DFT results

formula  space group  case  theory  remark  result  measured
tantalum molybdenum sulfide TaMo4S10  P1  -  r2SCAN+rVV10  -  field gradient Vzz (Ta) -16.9 ×10²¹ V/m²; field gradient's asymmetry (Ta) 0.08; quadrupole coupling size (Ta) 1294 MHz; highest NQR line (Ta) 277 MHz  -
Na2LiTaS4  P-42m  Zr substituting for Ta, 1 in 4  HSE06  -  calculated widest gap near the Fermi level 3.629 eV; net spin moment of the cell 1 μB; largest spin moment on one atom 0.158 μB  -
paraelectric LiTaO3  -  -  PBEsol  -  formation energy -2.75 eV/atom  LiTaO3 (rhombohedral, R3c): formation enthalpy -2.935 eV/atom (powder, 298 K, oxide melt solution calorimetry with thermochemical cycle)
gallium selenide Ga2Se5  C2/m  -  r2SCAN + SOC  -  undoped carriers of each sign (900 K) 1.7e+16 per cm³  -
Nd3PS3  R3c  -  r2SCAN, quasi-harmonic to first order  -  mean linear thermal expansion at 300 K by r2SCAN 13.4 10⁻⁶/K; mean linear thermal expansion from 300 to 1000 K by r2SCAN 13.9 10⁻⁶/K; mean Grüneisen parameter at 300 K by r2SCAN 1.842; thermal pressure coefficient at 300 K by r2SCAN 3.08 MPa/K  -
calcium silver vanadium oxide CaAg2V4O12  P4/nbm  conduction electrons  r2SCAN + SOC  The electrons are so heavy that they may hop rather than move in bands, which the calculation assumes  Seebeck coefficient at 600 K (doping 1e+18 per cm³) -774 μV/K; Seebeck coefficient at 600 K (doping 1e+19 per cm³) -576 μV/K; Seebeck coefficient at 600 K (doping 1e+20 per cm³) -377 μV/K; Seebeck coefficient at 600 K (doping 1e+21 per cm³) -178 μV/K  -
Ba2AsH  P4/nmm  -  vdW-DF3-opt2  -  bulk modulus 36 GPa  -
monoclinic HfO2  -  Y–F complex (Y_{Hf}–F_{i})  HSE06  Y_Hf–F_i(+1) can rearrange into a lower defect; Y_Hf–F_i(+1) is lower with its parts further apart; the host may rearrange around Y_Hf–F_i(+1); a lower state of Y_Hf–F_i(+1) may be missing; Y_Hf–F_i can rearrange into a lower defect; the host may rearrange around Y_Hf(+1); F_i(+1) can rearrange into a lower defect; F_i can rearrange into a lower defect  binding energy (positive if they attract) (Fermi level at the host's own trapped hole's level) 0.74 eV  -
amorphous Ge73Si11Zn10Ti6 oxide  -  -  r2SCAN+rVV10  a learned potential made the glass  density 3.74 g/cm³  -
sodium cobalt plutonium chloride NaCoPuCl6  P-31c  -  r2SCAN+U  -  energy above hull 33 meV/atom; density 3.81 g/cm³  -
yttrium ruthenium silicide Y3RuSi3  C2/m  neutral vacancy on the Si sublattice (VSi), site 4i at 0.39 0 0.93, Si-rich  r²SCAN  -  unrelaxed formation energy 2.73 eV; change of net moment 2.1 μB  -
W2Mo2Fe3 intermetallic  P6/mmm  -  PBEsol+DMFT at 600 K with a fixed double counting  -  magnetic ions' share of the states at the poorer edge of the gap by DMFT, taken as 0 if there is no gap or a wide band sets it 0.00 %  -
copper gallium aluminum selenide Cu4Ga3AlSe8  P1  P-on-Se substitution (PSe) (site 4 of 8), 1 in 16  LDA  doubtful: it includes the strain energy of another functional's geometry  substitution energy 0.86 eV  -
RhAuSn2 intermetallic  P-3m1  -  r²SCAN  metallic, and in good metals electrons carry most of the heat  electronic thermal conductivity by Wiedemann Franz at 300 K 60 W/(m K); bulk over shear modulus 3.07; longitudinal sound speed 3.97 km/s; transverse sound speed 1.89 km/s; mean sound speed 2.13 km/s; Debye temperature 231 K; minimum lattice thermal conductivity 0.57 W/(m K)  -
copper niobium molybdenum selenide CuNbMo2Se6  P63/mcm  -  r2SCAN+rVV10  -  volume 19.3 Å³/atom  -
thallium vanadium chloride TlVCl3  P63/mmc  -  r2SCAN+U+rVV10 shifted to the HSE06 gap  -  refractive index at long wavelengths 1.99; electronic permittivity 3.96; refractive index at 589 nm 2.04; birefringence at long wavelengths 0.023; birefringence at 589 nm 0.027; Abbe number 26  -
HfRhCuSn intermetallic  F-43m  -  r²SCAN  -  shear modulus 24.7 GPa; Young's modulus 70.7 GPa; Poisson ratio 0.43; density 11.7 g/cm³; hydrostatic bulk modulus 168 GPa; universal anisotropy index 49  -
ZnSnGe2O6  C2/c  -  r²SCAN  -  field gradient Vzz (Ge) -6.38 ×10²¹ V/m²; field gradient's asymmetry (Ge) 0.77; quadrupole coupling size (Ge) 30.3 MHz; highest NQR line (Ge) 4.79 MHz  -
yttrium manganese zirconium oxide Y4Mn5ZrO15  P1  -  HSE06  -  sizes of the largest moments within atomic spheres (Mn) 4.04 μB  -
ZnAlN  Cmc21  -  r²SCAN  -  magnetic moment 0.00 μB/atom  -
Zn2Sn2SbP3  C2  -  HSE06  -  calculated band gap 1.06 eV  -
strontium hafnium titanium oxide Sr4HfTi2O10  P21  -  HSE06  -  magnetic moment 0.00 μB/atom  -
calcium vanadium oxide Ca2V2O7  C2/m  -  r²SCAN  -  electronic permittivity 3.49; ionic permittivity 5.45; refractive index 1.87; birefringence 0.088; reflectance below the gap 0.092; electronic polarisability 17.5 Å³ per formula unit  -
P63/mmc VP(10-10) on R-3m CaCN2(11-20)  -  -  r2SCAN+rVV10  -  shortest distance across 2.07 Å; interface dipole 1.62 eV  -
Cu2CdGeS4  I-42m  -  DD-RSH-CAM with spin-orbit coupling  -  calculated excess of the least direct gap over the band gap by DD-RSH-CAM 0.00 eV  -
SrAg2GaSn intermetallic  I4mm  -  r²SCAN  -  interband ε2 (3 eV) 10; interband ε2 (5 eV) 5.7  -
K4Tc2OCl10  I4/mmm  -  HSE06  -  calculated least direct gap 3.00 eV  -
Sr4PI5  C2/m  -  r2SCAN+rVV10  -  electrons per atom (filled shells, P 3p) 5.0; band centre from the valence band top (filled shells, P 3p) -0.42 eV; electrons per atom (filled shells, I 5p) 5.7; band centre from the valence band top (filled shells, I 5p) -2.54 eV  -
Ni2O(SO4)  I41/amd  -  r2SCAN+U  -  bulk modulus 142 GPa  -
Tl2Ba5Mn5(SO4)12  P1  -  r2SCAN+U  the magnetic order is undecided  largest atomic moment 4.29 μB; magnetisation 0.06 T; lead of parallel spins over the best other order -1 meV per magnetic atom  -
K2PdF3Cl  Amm2  -  WC  -  volume 19.7 Å³/atom  -
Ir3InGa2 intermetallic  P4/mmm  -  r²SCAN  -  states at Fermi level with spin-orbit coupling 0.28 per eV per atom  -